Reported measurements

When Li (bcc, Im-3m, 2 atoms per cell, 293 K, isotope Li-6) is measured, the unit cell volume is 43.27 Å³.
Researchers measured Mn2Zr (hexagonal, P63/mmc, Z = 4, X-ray diffraction) and found that its unit cell volume is 180.1 Å³.
Researchers measured TmN (Fm-3m, Z = 4, powder) and found that its unit cell volume is 111.3 Å³.
When Mg3NF3 (Pm-3m, 7 atoms per cell, diffraction) is measured, the unit cell volume is 74.94 Å³.